DFT results

compound, space group, system, expt., functional, result
orthorhombic Ti2NbTaN4, "Cmmm, #65", cell parameters taken from Ti2NbVN4, -, DFT (r2SCAN), "near-Fermi-level density of states (DOS, window half-width ≈ 0.2 eV) 0.384 states/eV per atom"
BaSrIrH5, P4/nmm, -, -, hybrid DFT (HSE06), calculated smallest direct gap 1.06 eV
monoclinic Hg2MnUO6, "C2, #5", -, -, r2SCAN+U, largest atomic magnetic moment 4.15 μ_B; net magnetization 0.00 T; ferromagnetic stabilization energy relative to the lowest competing magnetic order -5 meV per magnetic atom
orthorhombic Y4BiO4Cl, "Cmmm, #65", -, -, r2SCAN+rVV10, density 5.91 g/cc; E_coh 6.50 eV per atom
hexagonal mercuric iodide, "P63mc, #186", -, "HgI2 (α, P42/nmc): formation enthalpy -25.2 kcal/mol, or -0.364 eV/atom (298 K)", r2SCAN+rVV10, E_form -0.2 eV per atom
orthorhombic NaCuCO3, "Ibca, #73", -, -, "r2SCAN+rVV10 with independent particles and HSE06's gap, at 589 nm", birefringence Δn at 589 nm for a photon energy below the direct gap 0.160; sub-direct-gap refractive index n(589 nm) 1.97
monoclinic BePdBr4, "C2/c, #15", -, -, HSE06+D3, calculated smallest direct gap 2.53 eV; density 4.72 g/cc
cubic CaPt, "Pm-3m, #221", -, -, DFT (r2SCAN), cell volume per atom 21 Å3/atom
TaMo2, I4/mmm, -, -, MACE-MPA-0 (machine-learned potential), bulk modulus B0 315 GPa
MgCdCl4, C2/m, "sheet, 1 layer", -, DFT-LDA, energy of cleavage 0.2 J/m2
rhombohedral NaSc4Se5, "R3m, #160", "wavelength: 633, thickness: 200", -, "PBEsol, from the optical spectrum", plasma frequency of the conduction electrons 2.98 eV
NaCl-type calcium sulfide, -, "+2% strain along the [001] axis, no transverse cell relaxation", unstrained CaS (Fm-3m): smallest direct gap 5.3 eV, PBEsol+D3, calculated minimum direct band gap 3.118 eV
BiTeAt, P-3m1, -, -, rev-vdW-DF2, magnetic moment 0.0 μB/atom
Heusler ScPd2Al, "Fm-3m, #225", -, -, DFT (r2SCAN), modulus of elasticity in shear 44 GPa; Young modulus 119 GPa
BaTeO3, R3m, -, "BaTeO3 (P21/m): band gap 3.7 eV (powder, diffuse reflectance)", hybrid DFT (HSE06), calculated energy gap 2.9 eV
orthorhombic zinc metasilicate, "Imm2, #44", "N_{O} (site 4 of 4), on 1 of 18 sublattice sites", -, DFT-LDA, total spin magnetic moment of the cell 1 μ_B; max. atomic spin moment ms 0.736 μ_B